{"formula": "AlCuRu2", "sg": "P4/mmm", "xc": "PBEsol+DMFT", "electronic heat capacity coefficient γ [mJ/(mol K²)]": 9.532}
{"formula": "CaNiAl3", "sg": "Pnma", "xc": "r²SCAN", "energy above hull [meV/atom]": 16, "cohesive energy [eV/atom]": 3.98, "states at Fermi level [per eV per atom]": 0.31, "unenhanced Sommerfeld coefficient [mJ/(mol K²)]": 3.70, "density [g/cm³]": 3.35}
{"formula": "UCdSr2O6", "sg": "P2_1/c", "xc": "r²SCAN", "vibrational entropy (50 K) [J/(mol K)]": 24, "vibrational entropy (100 K) [J/(mol K)]": 79, "vibrational entropy (200 K) [J/(mol K)]": 182, "vibrational entropy (298 K) [J/(mol K)]": 260, "vibrational entropy (600 K) [J/(mol K)]": 419, "vibrational entropy (1000 K) [J/(mol K)]": 543}
{"formula": "Pb3Cu3Se5Te", "sg": "P3m1", "case": "at the lattice parameters of Sn3Pb3Se5Te", "xc": "PBEsol+DMFT", "electronic heat capacity coefficient γ [mJ/(mol K²)]": 27.85}
{"formula": "ScYO3", "sg": "R-3", "xc": "r²SCAN", "vibrational entropy (50 K) [J/(mol K)]": 4.0, "vibrational entropy (100 K) [J/(mol K)]": 18.5, "vibrational entropy (200 K) [J/(mol K)]": 58.0, "vibrational entropy (298 K) [J/(mol K)]": 93.5, "vibrational entropy (600 K) [J/(mol K)]": 170.0, "vibrational entropy (1000 K) [J/(mol K)]": 231.0}
{"formula": "Ba6S5Cl", "sg": "C2/m", "xc": "r2SCAN+rVV10", "energy above hull [meV/atom]": 0.0, "cohesive energy [eV/atom]": 4.94, "states at Fermi level [per eV per atom]": 0.23, "unenhanced Sommerfeld coefficient [mJ/(mol K²)]": 6.6, "density [g/cm³]": 4.37}
{"formula": "HfMoB4", "sg": "P6/mmm", "xc": "PBEsol+DMFT", "electronic heat capacity coefficient γ [mJ/(mol K²)]": 5.730}
{"formula": "Sn5Se7", "sg": "C2/m", "xc": "r2SCAN+rVV10", "isochoric heat capacity (50 K) [J/(mol K)]": 143, "isochoric heat capacity (100 K) [J/(mol K)]": 236, "isochoric heat capacity (200 K) [J/(mol K)]": 281, "isochoric heat capacity (298 K) [J/(mol K)]": 290, "isochoric heat capacity (600 K) [J/(mol K)]": 298, "isochoric heat capacity (1000 K) [J/(mol K)]": 299}
{"formula": "PaCm4O10", "sg": "I4/mmm", "xc": "r²SCAN", "energy above hull [meV/atom]": 12, "cohesive energy [eV/atom]": 6.70, "states at Fermi level [per eV per atom]": 0.39, "unenhanced Sommerfeld coefficient [×10⁻⁴ k_B/K per atom]": 1.12, "density [g/cm³]": 11.44, "net moment [μB per formula unit]": 25}
{"formula": "SrAs", "sg": "P-62m", "xc": "r2SCAN+rVV10", "isochoric heat capacity (50 K) [J/(mol K)]": 20.2, "isochoric heat capacity (100 K) [J/(mol K)]": 37.8, "isochoric heat capacity (200 K) [J/(mol K)]": 46.2, "isochoric heat capacity (298 K) [J/(mol K)]": 48.2, "isochoric heat capacity (600 K) [J/(mol K)]": 49.4, "isochoric heat capacity (1000 K) [J/(mol K)]": 49.8}
{"formula": "In3Zr5", "sg": "Cmmm", "xc": "r²SCAN", "energy above hull [meV/atom]": 58, "cohesive energy [eV/atom]": 4.77, "states at Fermi level [per eV per atom]": 0.76, "unenhanced Sommerfeld coefficient [mJ/(mol K²)]": 14.32, "density [g/cm³]": 7.46}
{"formula": "AlCuFe", "sg": "P4/nmm", "xc": "r2SCAN, harmonic", "ratio of the lowest phonon gap's upper edge to its lower (1 if there is no gap) by r2SCAN": 1, "zero-point energy by r2SCAN [meV per atom]": 39.9, "vibrational entropy at 298 K by r2SCAN [J/(mol K)]": 82.8}
{"formula": "Sr2Zn2O2TeS", "sg": "P3m1", "xc": "r²SCAN", "vibrational entropy (50 K) [J/(mol K)]": 30.4, "vibrational entropy (100 K) [J/(mol K)]": 90.4, "vibrational entropy (200 K) [J/(mol K)]": 187.2, "vibrational entropy (298 K) [J/(mol K)]": 256.0, "vibrational entropy (600 K) [J/(mol K)]": 387.2, "vibrational entropy (1000 K) [J/(mol K)]": 488.0}
{"formula": "PtRh3Ru2", "sg": "Cmcm", "xc": "r²SCAN", "energy above hull [meV/atom]": 44, "cohesive energy [eV/atom]": 5.75, "states at Fermi level [per eV per atom]": 1.08, "unenhanced Sommerfeld coefficient [mJ/(mol K²)]": 15.30, "density [g/cm³]": 14.04, "formation energy with spin-orbit coupling [eV/atom]": 0.014}
{"formula": "Ge2ON2", "sg": "Cmc2_1", "xc": "r²SCAN", "vibrational entropy (50 K) [J/(mol K)]": 4.0, "vibrational entropy (100 K) [J/(mol K)]": 18.0, "vibrational entropy (200 K) [J/(mol K)]": 51.0, "vibrational entropy (298 K) [J/(mol K)]": 80.5, "vibrational entropy (600 K) [J/(mol K)]": 148.5, "vibrational entropy (1000 K) [J/(mol K)]": 207.5}
{"formula": "In3Ni2Ba", "sg": "Cmcm", "xc": "r²SCAN", "energy above hull [meV/atom]": 72, "cohesive energy [eV/atom]": 3.42, "states at Fermi level [per eV per atom]": 0.61, "unenhanced Sommerfeld coefficient [mJ/(mol K²)]": 8.70, "density [g/cm³]": 7.54}
{"formula": "Rh2BaGe2", "sg": "I4/mmm", "case": "at the lattice parameters of BaAg2Ge2", "xc": "PBEsol+DMFT", "electronic heat capacity coefficient γ [mJ/(mol K²)]": 11.285}
{"formula": "Pt4BaB4", "sg": "I4/m", "xc": "r²SCAN", "energy above hull [meV/atom]": 77, "cohesive energy [eV/atom]": 5.96, "states at Fermi level [per eV per atom]": 0.19, "unenhanced Sommerfeld coefficient [mJ/(mol K²)]": 3.96, "density [g/cm³]": 12.5, "formation energy with spin-orbit coupling [eV/atom]": -0.444}
{"formula": "Cr5Rh", "sg": "P4/mmm", "case": "(110) surface, 8.0 Å film", "xc": "PBEsol+DMFT", "electronic heat capacity coefficient γ [mJ/(mol K²)]": 54.372}
{"formula": "LiPtF6", "sg": "R-3", "xc": "r²SCAN", "energy above hull [meV/atom]": 0.0, "cohesive energy [eV/atom]": 3.45, "states at Fermi level [per eV per atom]": 0.54, "unenhanced Sommerfeld coefficient [mJ/(mol K²)]": 10.16, "density [g/cm³]": 5.46, "formation energy with spin-orbit coupling [eV/atom]": -1.924}
{"formula": "Ga4La2Sr", "sg": "Immm", "xc": "r²SCAN", "energy above hull [meV/atom]": 62, "cohesive energy [eV/atom]": 3.64, "states at Fermi level [per eV per atom]": 0.51, "unenhanced Sommerfeld coefficient [mJ/(mol K²)]": 8.47, "density [g/cm³]": 5.66}
{"formula": "LaPdIn4", "sg": "Cmcm", "xc": "r²SCAN", "energy above hull [meV/atom]": 0.0, "cohesive energy [eV/atom]": 3.57, "states at Fermi level [per eV per atom]": 0.32, "unenhanced Sommerfeld coefficient [mJ/(mol K²)]": 4.56, "density [g/cm³]": 8.08}
{"formula": "CoTaSi2", "sg": "Cmce", "xc": "PET-MAD, harmonic, on a structure that the potential relaxed and DFT didn't", "ratio of the lowest phonon gap's upper edge to its lower (1 if there is no gap) by a learned potential": 1.03, "zero-point energy by a learned potential [meV per atom]": 45.9, "vibrational entropy at 298 K by a learned potential [J/(mol K)]": 100.8}
{"formula": "Ca2Mg15In2", "sg": "R-3m", "xc": "r²SCAN", "energy above hull [meV/atom]": 57, "cohesive energy [eV/atom]": 1.90, "states at Fermi level [per eV per atom]": 0.34, "unenhanced Sommerfeld coefficient [mJ/(mol K²)]": 15.2, "density [g/cm³]": 2.39}
{"formula": "Y3C2", "sg": "R-3c", "xc": "r²SCAN", "energy above hull [meV/atom]": 97, "cohesive energy [eV/atom]": 5.86, "states at Fermi level [per eV per atom]": 0.40, "unenhanced Sommerfeld coefficient [mJ/(mol K²)]": 4.75, "density [g/cm³]": 4.91}
{"formula": "B20 CoGe", "xc": "r²SCAN", "energy above hull [meV/atom]": 84, "cohesive energy [eV/atom]": 4.32, "states at Fermi level [per eV per atom]": 0.25, "unenhanced Sommerfeld coefficient [mJ/(mol K²)]": 1.18, "density [g/cm³]": 9.05, "measured": "CoGe (Ni3Sn4 type, C2/m): density 8.24 g/cm³ (pycnometric)"}
{"formula": "Nb14RhGa", "sg": "Cmmm", "xc": "r²SCAN", "energy above hull [meV/atom]": 43, "cohesive energy [eV/atom]": 6.26, "states at Fermi level [per eV per atom]": 0.87, "unenhanced Sommerfeld coefficient [mJ/(mol K²)]": 32.8, "density [g/cm³]": 8.72}
{"formula": "211 MAX phase AlV2C", "case": "+4.5% strain along [1-100], no Poisson relaxation", "xc": "PBEsol+DMFT", "electronic heat capacity coefficient γ [mJ/(mol K²)]": 6.968, "measured": "unstrained AlV2C (MAX phase, P63/mmc): Sommerfeld coefficient 9.08 mJ/(mol K²) (low-temperature heat capacity)"}
{"formula": "ZrW2O8", "sg": "C2/m", "xc": "r2SCAN+rVV10", "vibrational entropy (50 K) [J/(mol K)]": 23, "vibrational entropy (100 K) [J/(mol K)]": 69, "vibrational entropy (200 K) [J/(mol K)]": 160, "vibrational entropy (298 K) [J/(mol K)]": 233, "vibrational entropy (600 K) [J/(mol K)]": 393, "vibrational entropy (1000 K) [J/(mol K)]": 524, "measured": "ZrW2O8 (P213): standard entropy 257.9 J/(mol K) (298.15 K, integration of measured heat capacity)"}
{"formula": "Al4Ir5Mg", "sg": "P4/mmm", "xc": "r²SCAN", "energy above hull [meV/atom]": 16, "cohesive energy [eV/atom]": 6.13, "states at Fermi level [per eV per atom]": 0.12, "unenhanced Sommerfeld coefficient [mJ/(mol K²)]": 2.9, "density [g/cm³]": 13.32, "formation energy with spin-orbit coupling [eV/atom]": -0.932}
{"formula": "Ni13Co16", "sg": "I-43m", "xc": "r²SCAN", "energy above hull [meV/atom]": 98, "cohesive energy [eV/atom]": 4.62, "states at Fermi level [per eV per atom]": 0.79, "unenhanced Sommerfeld coefficient [mJ/(mol K²)]": 53.9, "density [g/cm³]": 9.02}
{"formula": "Rh4Mg3Sb", "sg": "R-3m", "xc": "r²SCAN", "energy above hull [meV/atom]": 14, "cohesive energy [eV/atom]": 4.32, "states at Fermi level [per eV per atom]": 0.22, "unenhanced Sommerfeld coefficient [mJ/(mol K²)]": 4.24, "density [g/cm³]": 8.32, "formation energy with spin-orbit coupling [eV/atom]": -0.630}